DFT results

As measured, Ni2Si (Pnma) has a formation enthalpy of -33.5 kcal/mol (298 K, listed as formation energy). With r²SCAN, we obtain for Ni₂Si (space group #63) a ΔEf of -0.44 eV per atom.

Calculations on Sc₄Mn₄Si₇ (space group #139) with r²SCAN yield a ΔEf of -0.61 eV per atom.

With r²SCAN, we obtain for ThOS (space group #129) a ΔEf of -3.36 eV per atom.

Calculations on MgSnP₂ (space group #14) with r²SCAN yield a ΔEf of -0.31 eV per atom.

Calculations on Pt₂SnS₃ (space group #164) with r²SCAN yield a ΔEf of -0.43 eV per atom.

With r2SCAN+rVV10, we obtain for C₄H₈F₂O₆Pb₂S₂ (space group #15) a ΔEf of -0.98 eV per atom.

Calculations on RbZnTiOF₅ (space group #74) with HSE06 yield a ΔEf of -3.04 eV per atom.

Measurements on CH2N4 (P1) find a formation enthalpy of 237.1 kJ/mol (quoted from the NIST WebBook). With r2SCAN+rVV10, we obtain for CH₂N₄ (space group #1) a ΔEf of 0.15 eV per atom.